First-principles data

| Compound | Space group | Case | Method | Remark | Result | measured |
|---|---|---|---|---|---|---|
| Y3NiLi2Al3 | P-62m | - | MACE-MPA-0 (machine-learned potential) | - | elastic tensor component C44 40.94 GPa; isotropic Poisson ratio (VRH) 0.241; polycrystalline longitudinal sound velocity 4.994 km/s; speed of sound (shear waves, polycrystal) 2.916 km/s; elastic Debye temperature θD 352.5 K | - |
| ordered InP0.8Sb0.2 | R3m | - | MACE-MPA-0 (machine-learned potential) | - | elastic tensor component C44 19.61 GPa; isotropic Poisson ratio (VRH) 0.329; estimated Vickers hardness (empirical correlation) 3.445 GPa; polycrystalline longitudinal sound velocity 4.322 km/s; speed of sound (shear waves, polycrystal) 2.181 km/s; elastic Debye temperature θD 238.7 K | - |
| ThRhAs | F-43m | - | r²SCAN | - | elastic tensor component C44 25.68 GPa; isotropic Poisson ratio (VRH) 0.381; polycrystalline longitudinal sound velocity 4.179 km/s; speed of sound (shear waves, polycrystal) 1.832 km/s; elastic Debye temperature θD 217.0 K | - |
| YGaO2S | P4mm | - | SevenNet-0 (machine-learned potential) | - | elastic tensor component C44 26.05 GPa; isotropic Poisson ratio (VRH) 0.296; polycrystalline longitudinal sound velocity 5.582 km/s; speed of sound (shear waves, polycrystal) 3.003 km/s; elastic Debye temperature θD 396.4 K | - |
| RbTlZn2As2 | P-3m1 | constrained to the RbTlZn2Sb2 lattice | GGA-PBEsol | - | elastic tensor component C44 11.30 GPa; isotropic Poisson ratio (VRH) 0.161; polycrystalline longitudinal sound velocity 2.586 km/s; speed of sound (shear waves, polycrystal) 1.643 km/s; elastic Debye temperature θD 172.7 K | - |
| Hf3NbAl2 | P-3m1 | - | MACE-MPA-0 (machine-learned potential) | - | elastic tensor component C44 63.50 GPa; isotropic Poisson ratio (VRH) 0.296; polycrystalline longitudinal sound velocity 4.843 km/s; speed of sound (shear waves, polycrystal) 2.609 km/s; elastic Debye temperature θD 325.6 K | - |
| bcc cesium | - | - | vdW-DF3-opt2 | from a calculation that gave no moduli | elastic tensor component C44 1.4 GPa; elastic tensor component C66 1.4 GPa | C44 = 1.48 GPa (bcc, single crystal, 78 K) |
| Ca4AsS2Cl | I4/mmm | - | DFT-LDA | - | elastic tensor component C44 30.19 GPa; isotropic Poisson ratio (VRH) 0.217; polycrystalline longitudinal sound velocity 5.962 km/s; speed of sound (shear waves, polycrystal) 3.584 km/s; elastic Debye temperature θD 415.2 K | - |
| Na2ZnSiTe4 | I-4 | at 2 GPa | GGA-PBEsol | - | elastic tensor component C44 10.56 GPa | - |
| V2WTi2 | R-3m | - | SevenNet-l3i5 (machine-learned potential) | - | elastic tensor component C44 36.43 GPa; isotropic Poisson ratio (VRH) 0.426; polycrystalline longitudinal sound velocity 5.007 km/s; speed of sound (shear waves, polycrystal) 1.794 km/s; elastic Debye temperature θD 244.6 K | - |
| MoCo5 | P-62m | - | EAM (force field) | - | elastic tensor component C44 46.27 GPa; isotropic Poisson ratio (VRH) 0.404; polycrystalline longitudinal sound velocity 4.877 km/s; speed of sound (shear waves, polycrystal) 1.955 km/s; elastic Debye temperature θD 289.2 K | - |
| Bi2S3 (bismuth sulfide) | R-3c | - | MACE-MPA-0 (machine-learned potential) | - | elastic tensor component C44 15.24 GPa; isotropic Poisson ratio (VRH) 0.397; polycrystalline longitudinal sound velocity 2.832 km/s; speed of sound (shear waves, polycrystal) 1.169 km/s; elastic Debye temperature θD 129.2 K | Bi2S3 (Pnma): longitudinal speed of sound = 2.864 km/s, transverse speed of sound = 1.6 km/s |
| AgCuGa2Se4 | I-42m | - | BEEF-vdW | - | elastic tensor component C44 27.17 GPa; isotropic Poisson ratio (VRH) 0.324; polycrystalline longitudinal sound velocity 3.832 km/s; speed of sound (shear waves, polycrystal) 1.954 km/s; elastic Debye temperature θD 223.6 K | - |
| K2NaSb | F-43m | - | GGA-PBEsol | - | elastic tensor component C44 11.37 GPa; isotropic Poisson ratio (VRH) 0.290; polycrystalline longitudinal sound velocity 3.144 km/s; speed of sound (shear waves, polycrystal) 1.709 km/s; elastic Debye temperature θD 177.9 K | - |
| Y2Zn2In | P4/mbm | - | PET-OMAD-S (machine-learned potential) | - | elastic tensor component C44 51.69 GPa; isotropic Poisson ratio (VRH) 0.269; polycrystalline longitudinal sound velocity 4.199 km/s; speed of sound (shear waves, polycrystal) 2.360 km/s; elastic Debye temperature θD 279.4 K | - |
| RhIn2 | I4/mcm | - | PET-MAD-S 1.6 (machine-learned potential) | doubtful | elastic tensor component C44 27.91 GPa; isotropic Poisson ratio (VRH) 0.328; polycrystalline longitudinal sound velocity 4.253 km/s; speed of sound (shear waves, polycrystal) 2.153 km/s; elastic Debye temperature θD 260.1 K | - |
| Mg3ZrRh4 | P4/mmm | - | MACE-MPA-0 (machine-learned potential) | - | elastic tensor component C44 72.42 GPa; isotropic Poisson ratio (VRH) 0.293; polycrystalline longitudinal sound velocity 5.313 km/s; speed of sound (shear waves, polycrystal) 2.876 km/s; elastic Debye temperature θD 380.9 K | - |
| Ga3Al3P2Sb4 | P3m1 | - | PET-MAD-S 1.6 (machine-learned potential) | - | elastic tensor component C44 26.79 GPa; isotropic Poisson ratio (VRH) 0.261; estimated Vickers hardness (empirical correlation) 4.785 GPa; polycrystalline longitudinal sound velocity 4.712 km/s; speed of sound (shear waves, polycrystal) 2.678 km/s; elastic Debye temperature θD 298.1 K | - |
| RbMg4P3 | P4/mmm | - | PET-OMat-S (machine-learned potential) | - | elastic tensor component C44 6.43 GPa; isotropic Poisson ratio (VRH) 0.256 | - |
| Pd3PtTe6 | R3m | - | MACE-MPA-0 (machine-learned potential) | - | elastic tensor component C44 13.60 GPa; isotropic Poisson ratio (VRH) 0.340; polycrystalline longitudinal sound velocity 2.671 km/s; speed of sound (shear waves, polycrystal) 1.315 km/s; elastic Debye temperature θD 150.8 K | - |
| W4GaGeC2 | P-6m2 | - | PET-OMat-S (machine-learned potential) | - | elastic tensor component C44 94.17 GPa; isotropic Poisson ratio (VRH) 0.354; polycrystalline longitudinal sound velocity 4.598 km/s; speed of sound (shear waves, polycrystal) 2.185 km/s; elastic Debye temperature θD 306.9 K | - |
| HgSe (mercury selenide) | R3m | - | r²SCAN | - | elastic tensor component C44 11.35 GPa; isotropic Poisson ratio (VRH) 0.377; polycrystalline longitudinal sound velocity 2.946 km/s; speed of sound (shear waves, polycrystal) 1.310 km/s; elastic Debye temperature θD 142.1 K | HgSe (F-43m): Poisson's ratio = 0.361 (isotropic average of measured elastic constants); HgSe (zinc blende, F-43m): Debye temperature = 152 K (from elastic constants) |
| CsZnTlCl4 | I4mm | - | GGA-PBEsol | - | elastic tensor component C44 0.21 GPa | - |
| YIr2Zn3 | P6/mmm | - | PET-OMAD-S (machine-learned potential) | - | elastic tensor component C44 62.87 GPa; isotropic Poisson ratio (VRH) 0.328; polycrystalline longitudinal sound velocity 4.421 km/s; speed of sound (shear waves, polycrystal) 2.235 km/s; elastic Debye temperature θD 294.0 K | - |